According to r2SCAN, orthorhombic ZnSiN2 has a lattice constant a of 5.235 Å, a lattice constant b of 6.253 Å, a lattice constant c of 5.022 Å, a density of 4.908 g/cm³, a mean distance to the nearest neighbour of 1.812 Å and a shortest distance from Zn to its first shell of neighbours of 2.029 Å. When ZnSiN2 (Pna21) is measured, a = 5.246, b = 6.28, c = 5.022 Å (powder XRD, on the paper's own axes). At the EAM (force field) level, intermetallic Co3Cu5 (P4/mmm, no. 123) shows a bulk modulus of 132 GPa. At the r2SCAN level, the (100) surface plane of A15 IrV3 (terminated by half a plane of V over V2Ir) shows a mean surface energy of 3.21 J/m² and a mean tensile surface stress averaged over directions of 3.1 N/m. At the r2SCAN with HSE06 band edges level, interstitial Mo in rhombohedral YOF (R-3m) (remark: further charges may be stable) shows a zero phonon line (hole capture at charge +1) of 4.01 eV, a relaxation energy (hole capture at charge +1) of 1.23 eV, a mean phonon energy (hole capture at charge +1) of 48 meV, a lower bound on the Huang Rhys factor (hole capture at charge +1) of 25.6, a classical barrier to nonradiative capture (hole capture at charge +1) of 1.57 eV and an emission peak if radiative (hole capture at charge +1) of 2.78 eV. At the r2SCAN level, Zr2Pd9Te (zirconium palladium telluride) (P4/mmm, no. 123) shows a plasma frequency of 3.18 eV, a rms Fermi velocity of 3.47 ×10⁵ m/s, a resistivity times mean free path of 20.8 ×10⁻¹⁶ Ω m², a lowest plasma frequency of 2.00 eV, a highest plasma frequency of 3.62 eV and a resistivity times mean free path along best axis of 16.3 ×10⁻¹⁶ Ω m². At the r2SCAN level, V4ZnSnC2 (P-6m2) shows a states at the Fermi level per eV per atom of its element (V 3d) of 0.70, a states at the Fermi level per eV per atom of its element (Zn 3d) of 0.014, a states at the Fermi level per eV per atom of its element (Sn 5s) of 0.022, a states at the Fermi level per eV per atom of its element (Sn 5p) of 0.17 and a states at the Fermi level per eV per atom of its element (C 2p) of 0.047. At the r2SCAN level, Pt5GeAs (P4/mmm, no. 123) shows an absorption of a small sphere in water (400 to 700 nm) of 9.7 μm²/μm³ and an absorption of a small sphere in water (700 to 1350 nm) of 2.6 μm²/μm³. According to r2SCAN, LaScMoO6 (lanthanum scandium molybdenum oxide) (P312, no. 149) has a strongest infrared line of 272 cm-1, a strongest infrared line's intensity of 3245 km/mol, a total infrared intensity of 13109 km/mol and a highest polar longitudinal frequency of 737 cm-1.